compound  symmetry  theory  incompressibility [GPa]  lab value
ZnPdAg3  No. 8  PET-MAD-S 1.6 (machine-learned potential)  100  -
Zr2V3Ge4  No. 62  r2SCAN  136  -
skutterudite LaRu4P12  -  optB88-vdW  157  bulk modulus = 170 GPa (synchrotron powder XRD in diamond anvil cell to 10 GPa)
SrCdSbH  P3m1  MACE-MPA-0 (machine-learned potential)  38  -
Sr3Au2Zn4  No. 12  r2SCAN  46  -
InAl2N3  Cmc21  LDA  189  -
GaAl5As5Sb  No. 156  PBEsol  67  -
CeSiO4  I41/amd  r2SCAN  168  bulk modulus = 171 GPa (zircon, powder, 300 K, high-pressure synchrotron XRD)
SrCa2S3  P-3m1  PET-OMAD-S (machine-learned potential)  57  -
ScGaN2  No. 166  PBEsol  218  -
In4PAs2Sb  No. 115  r2SCAN  55  -
V8Al4C3N  No. 164  r2SCAN  188  -
SrMnZnP  No. 129  r²SCAN+rVV10  47  -
Sr2Au3Cd5  No. 36  r²SCAN+rVV10  62  -
Co16Si15As  No. 146  r2SCAN  215  -
Na2ZnGeO4  No. 10  r2SCAN  127  -
cubic tricobalt tetroxide  -  r²SCAN+U  220  bulk modulus = 190 GPa
chalcopyrite-type zinc silicon phosphide  -  SCAN  96  bulk modulus = 97.5 GPa (powder)
CsRbIn2O4  I-4  MACE-MPA-0 (machine-learned potential)  40  -
Y2Ag2Zn  No. 127  r2SCAN  70  -
La4Pd3Te  No. 194  r²SCAN+rVV10  64  -
AlTi2O5  No. 63  r²SCAN+U  201  -
CaAl3  No. 194  r2SCAN  63  -
LuNb6Cl18  No. 148  r²SCAN+rVV10  24  -
AuPSeS  No. 1  PET-OMAD-S+D3(BJ) (machine-learned potential)  37  -
tetragonal molybdenum disilicide  -  r2SCAN  219  bulk modulus = 191.8 GPa (tetragonal, sample density 5.991 g/cm3, about 96% dense)
Mn(OH)Cl  Pnma  r²SCAN+U+rVV10  41  -
BaCa2SbAs  No. 99  r²SCAN+rVV10  28  -
HfTi2Sb  No. 131  PBEsol  125  -
TiNb2Mo3  No. 65  r2SCAN  207  -
HoPtGa  No. 62  r2SCAN  127  -
SnSi4C5  R3m  PET-OMat-S+D3(BJ) (machine-learned potential)  188  -